Calculated properties

compound  symmetry  case  lab value  theory  remark  result
rhombohedral SrWO4  #166  -  -  QSGW  -  calculated Eg^dir 4.402 eV
triclinic CoMnV4O12  #1  (011) surface plane, terminated by 4 O over 2 V and 2 O, from the bulk band edges  -  r2SCAN+U  -  conduction band minimum below the vacuum level 6.07 eV
tetragonal Ni9Sn2Ge  #123  -  -  r²SCAN  metallic, and in good metals electrons carry most of the heat  ratio of bulk to shear moduli (K/G) 2.20; longitudinal sound velocity vL 5.70 km s⁻¹; sound velocity vT (shear mode) 3.03 km s⁻¹; Debye-averaged speed of sound 3.39 km s⁻¹; Debye temperature θD 440 K; minimal lattice thermal conductivity (k_min) 1.2 W/m·K
Al2Ge2O7  C2/c  -  -  r²SCAN  -  per-axis rms displacement of Al atoms from equilibrium at 0 K 0.043 Å; per-axis rms displacement of Ge atoms from equilibrium at 0 K 0.035 Å; per-axis rms displacement of O atoms from equilibrium at 0 K 0.056 Å
orthorhombic PtGeSe  #29  -  volume = 18.24 Å³/atom (diffraction)  r²SCAN  -  average volume per atom 18.6 Å^3/atom
orthorhombic GdNi(SO4)(OH)3  #62  -  -  r2SCAN+U  -  paramagnetic Curie temperature θp -5.1 K
Li2La3AmSb2O12  P1  -  -  r²SCAN  -  me* (7° from [110]) 11 m₀; me* (9° from [1−10]) 13 m₀
monoclinic Sr2LaV3O9  #12  -  -  r2SCAN+U  -  hole mass along the a-axis 0.98 m₀; hole mass along the b-axis 2.6 m₀